Experimentally, NaNiO2 (C2/m) has a volume of 9.98 Å³/atom (diffraction). When monoclinic sodium nickelate is calculated with r²SCAN, the volume is 9.8 Å³/atom. When MgZnHf2N4 (Pm) is calculated with r²SCAN, the volume is 12.2 Å³/atom. When B2 MgSc (uniaxial [110] strain of +0.8%) is calculated with PBE, the volume is 23.4 Å³/atom. When ScRhPdSn₂ (P3m1) is calculated with r²SCAN, the volume is 19.7 Å³/atom. We ran r²SCAN on In2AlP2Sb (I-4m2) and found that its volume is 26.5 Å³/atom. Experiment gives Zr2Ni (I4/mcm) at ambient pressure a volume of 18.47 Å³/atom (diffraction). When Zr₂Ni (I4/mcm) (under 1.5 GPa) is calculated with r²SCAN, the volume is 18.1 Å³/atom. In the lab, KMgF3 (Pm-3m) shows a volume of 12.67 Å³/atom (diffraction). We ran PET-OMAD-S (machine-learned potential) on perovskite KMgF3 (Pm-3m) and found that its volume is 12.7 Å³/atom. When YbCuP (P6₃/mmc) is calculated with r²SCAN, the volume is 17.6 Å³/atom.